Heat capacity at 300 K: theory against experiment

Cu6Sn5 (C2/c)
- calculated, r2SCAN, quasi-harmonic to first order, at constant pressure, with the electrons' part, if any: 277.2 J/(K mol Cu6Sn5)
- calculated, r²SCAN: 277.2 J/(K mol Cu6Sn5)
- measured: 278.9 J/(mol K) (heat capacity, polycrystal, 295 K, differential scanning calorimetry)

tetragonal MgH2
- calculated, PET-OMAD-S (machine-learned potential): 36 J/(K mol MgH2)
- calculated, LDA: 35.82 J/(K mol MgH2)
- calculated, r2SCAN, quasi-harmonic to first order, at constant pressure: 35.1 J/(K mol MgH2)
- calculated, GGA-PBEsol: 36.15 J/(K mol MgH2)
- calculated, r²SCAN: 34.2 J/(K mol MgH2)
- measured: 35.4 J/(mol K) (heat capacity, single crystal, 298 K)
- measured: 8.443 cal/(mol K) (heat capacity, 298 K)

CuCrO2 (R-3m)
- calculated, PET-OMat, quasi-harmonic to first order, at constant pressure (on a structure that the potential relaxed and DFT didn't), by a learned potential: 76 J/(K mol CuCrO2)
- calculated, r2SCAN+U, quasi-harmonic to first order, at constant pressure, with the electrons' part, if any: 74.8 J/(K mol CuCrO2)
- calculated, a learned potential, quasi-harmonic to first order, at constant pressure, on a structure that the potential relaxed and DFT didn't: 74.4 J/(K mol CuCrO2)
- measured: 76.52 J/(mol K) (heat capacity, powder, 298.15 K, DSC and drop calorimetry)

nitratine (NaNO3)
- calculated, GGA-PBEsol: 87.05 J/(K mol NaNO3)
- calculated, PET-OMAD-S (machine-learned potential): 89.9 J/(K mol NaNO3)
- measured: 92.9 J/(mol K) (heat capacity, 298.15 K, evaluated compilation)

rock-salt ZrN (Fm-3m)
- calculated, PBEsol, quasi-harmonic to first order, at constant pressure, with the electrons' part, if any: 40.4 J/(K mol ZrN)
- calculated, r2SCAN, quasi-harmonic to first order, at constant pressure, with the electrons' part, if any: 40.8 J/(K mol ZrN)
- calculated, r²SCAN: 40.8 J/(K mol ZrN)
- calculated, GGA-PBEsol: 39.92 J/(K mol ZrN)
- calculated, LDA: 39.66 J/(K mol ZrN)
- measured: 42 J/(mol K) (heat capacity, cubic)
- measured: 39.6 J/(mol K) (heat capacity, rock salt)
- measured: 40.27 J/(mol K) (heat capacity, 298 K)
- measured: 40.44 J/(mol K) (heat capacity, 298.15 K)

zinc-blende GaAs
- calculated, PBEsol, quasi-harmonic to first order, at constant pressure, with the electrons' part, if any: 46.8 J/(K mol GaAs)
- calculated, r²SCAN: 46.58 J/(K mol GaAs)
- calculated, r2SCAN, quasi-harmonic to first order, at constant pressure, with the electrons' part, if any: 46.6 J/(K mol GaAs)
- calculated, GGA-PBEsol: 46.7 J/(K mol GaAs)
- calculated, PET-OMAD-S (machine-learned potential): 46.88 J/(K mol GaAs)
- measured: 46.2 J/(mol K) (heat capacity, 298.15 K, evaluated compilation)
- measured: 50.6 J/(mol K) (heat capacity, zincblende, 300 K)
- measured: 46.8 J/(mol K) (heat capacity, 300 K)

MgAl2O4 spinel (Fd-3m)
- calculated, r²SCAN: 116.2 J/(K mol MgAl2O4)
- calculated, r2SCAN, quasi-harmonic to first order, at constant pressure, with the electrons' part, if any: 116.2 J/(K mol MgAl2O4)
- calculated, a learned potential, quasi-harmonic to first order, at constant pressure, without any electrons' part, on a structure that the potential relaxed and DFT didn't: 114.8 J/(K mol MgAl2O4)
- measured: 116 J/(mol K) (heat capacity, 300 K)

Nb5Si3 (I4/mcm)
- calculated, r²SCAN: 178.4 J/(K mol Nb5Si3)
- measured: 181.4 J/(mol K) (heat capacity, 298.15 K)
- measured: 43.349 cal/(mol K) (heat capacity, 298 K)

gadolinium gallium garnet (Gd3Ga5O12)
- calculated, r²SCAN: 390 J/(K mol Gd3Ga5O12)
- measured: 384 J/(mol K) (heat capacity, garnet, single crystal)
- measured: 374 J/(mol K) (heat capacity, garnet, undoped, approximate)

antifluorite Li2O
- calculated, LDA: 51.63 J/(K mol Li2O)
- calculated, PET-OMAD-S (machine-learned potential): 53.79 J/(K mol Li2O)
- calculated, r²SCAN: 54 J/(K mol Li2O)
- calculated, GGA-PBE: 54.87 J/(K mol Li2O)
- calculated, GGA-PBEsol: 53.4 J/(K mol Li2O)
- measured: 54.1 J/(mol K) (heat capacity, 298 K)
- measured: 54.1 J/(mol K) (heat capacity, 298 K)
- measured: 54.26 J/(mol K) (heat capacity, 298 K)
- measured: 54.18 J/(mol K) (heat capacity, 298.15 K)

α-Co2Si
- calculated, r2SCAN, quasi-harmonic to first order, at constant pressure, with the electrons' part, if any: 67.8 J/(K mol Co2Si)
- measured: 70.67 J/(mol K) (heat capacity, 298.15 K)

scheelite-type PbWO4
- calculated, GGA-PBEsol: 120.2 J/(K mol PbWO4)
- calculated, PET-OMAD-S (machine-learned potential): 121.1 J/(K mol PbWO4)
- measured: 119.9 J/(mol K) (heat capacity, 298 K)
- measured: 119.64 J/(mol K) (heat capacity, 298 K)

monoclinic SrNb2O6
- calculated, r2SCAN, quasi-harmonic to first order, at constant pressure, with the electrons' part, if any: 172.8 J/(K mol SrNb2O6)
- measured: 170.2 J/(mol K) (heat capacity, 298.15 K)

w-InN
- calculated, GGA-PBEsol: 39.32 J/(K mol InN)
- calculated, r²SCAN: 39.04 J/(K mol InN)
- calculated, PET-OMAD-S (machine-learned potential): 39.54 J/(K mol InN)
- measured: 41.7 J/(mol K) (heat capacity, 298 K)
- measured: 41.2 J/(mol K) (heat capacity, wurtzite, 300 K)

tetragonal W5Si3
- calculated, r²SCAN: 183.2 J/(K mol W5Si3)
- measured: 181.38 J/(mol K) (heat capacity, 298.15 K)
- measured: 43.31 cal/(mol K) (heat capacity, 293 K)

sillimanite (Al2SiO5) (Pnma)
- calculated, r2SCAN, quasi-harmonic to first order, at constant pressure, with the electrons' part, if any: 124 J/(K mol Al2SiO5)
- measured: 124.53 J/(mol K) (heat capacity, sillimanite, 298.15 K)
- measured: 29.31 cal/(mol K) (heat capacity, sillimanite, 300 K)